Within r2SCAN+rVV10, NaTa2Te4 [C2/m] is found to have a colour CIELAB (L*) of 64, a colour CIELAB (a*) of 3, a colour CIELAB (b*) of -1 and a colour CIELAB (C*) of 3.
Within r²SCAN, Ta2MnPd8 [C2/m] is found to have a field gradient Vzz (Ta) of -2.16 ×10²¹ V/m², a field gradient's asymmetry (Ta) of 0.72, a quadrupole coupling size (Ta) of 166 MHz, a highest NQR line (Ta) of 33.5 MHz, a field gradient Vzz (Mn) of -1.96 ×10²¹ V/m² and a field gradient's asymmetry (Mn) of 0.43.
Within r²SCAN, Y4Ni2Zn3 [P2/m] is found to have an interband ε2 (0.5 eV) of 79, an interband ε2 (0.75 eV) of 54, an interband ε2 (1 eV) of 31, an interband ε2 (1.25 eV) of 23, an interband ε2 (1.5 eV) of 19 and an interband ε2 (2 eV) of 15.
Within r2SCAN+U, GaTaVO6 [P42nm] is found to have an electron density of states mass of 21 m_e, an effective density of conduction states at 300 K of 2.4e+21 per cm³, a distance to the next conduction band of its spin of 0.09 eV, a hole mass of 9.7 m_e, a hole density of states mass of 13 m_e and an effective density of valence states at 300 K of 1.2e+21 per cm³.
CsYCdSe3 [Cmcm] was studied in LAK, where its formation energy equals -1.6 eV/atom.
SrCo2GeN [Cmcm] was studied in r²SCAN, where its nearest neighbours (Co–N) equals 1.76 Å, its nearest neighbours (Co–Ge) equals 2.46 Å and its nearest neighbours (Sr–N) equals 2.66 Å.
Ba2GdAlTe5 [P-1] was studied in r2SCAN+rVV10, where its formation energy equals -1.6 eV/atom.
CaSn2P2 [P63/mmc] was studied in r2SCAN+rVV10, where its electron mass (in the ab plane) equals 0.28 m_e and its electron mass (along c) equals 0.46 m_e.
Within PBEsol, Rb3TaSe2Po2 [Fmm2] is found to have a calculated smallest direct gap of 1.419 eV.
wurtzite indium monoantimonide (-3% biaxial strain parallel to (0001)) was studied in r²SCAN, where its volume equals 34 Å³/atom. In the lab, unstrained InSb (F-43m) shows a volume of 34.12 Å³/atom (diffraction).
B4 magnesium selenide was studied in r²SCAN, where its lowest optical phonon at the zone centre (negative if imaginary) equals 60.67 cm⁻¹, its mean lattice thermal conductivity at 300 K equals 25.16 W/(m K), its lattice thermal conductivity across the c axis at 300 K equals 23.94 W/(m K), its lattice thermal conductivity along the c axis at 300 K equals 27.61 W/(m K) and its mean lattice thermal conductivity at 300 K with a single isotope of each element equals 27.84 W/(m K).
Within r2SCAN + spin-orbit coupling, C12H22F3OP [Cc] is found to have a valence spin splitting of 0.00 meV and a conduction spin splitting of 0.00 meV.
(NH4)3Ga2(PO4)3 [C2/c] was studied in r²SCAN, where its electrons per atom (filled shells, N 2p) equals 4.2, its band centre from the valence band top (filled shells, N 2p) equals -7.12 eV, its electrons per atom (filled shells, H 1s) equals 0.5, its band centre from the valence band top (filled shells, H 1s) equals -7.23 eV, its electrons per atom (filled shells, Ga 4s) equals 0.5 and its band centre from the valence band top (filled shells, Ga 4s) equals -7.39 eV.
CaFeRh [Imma] was studied in r²SCAN, where its field gradient Vzz (Rh) equals -9.48 ×10²¹ V/m² and its field gradient's asymmetry (Rh) equals 0.38.
Within r²SCAN, Ru3PdAl4 [Pmmm] is found to have an interband ε2 (3 eV) of 13 and an interband ε2 (5 eV) of 5.8.
Within r²SCAN, BaCu5AgP2 [P4/mmm] is found to have an absorption of a small sphere in water (400 to 700 nm) of 19 μm²/μm³ and an absorption of a small sphere in water (700 to 1350 nm) of 9.5 μm²/μm³.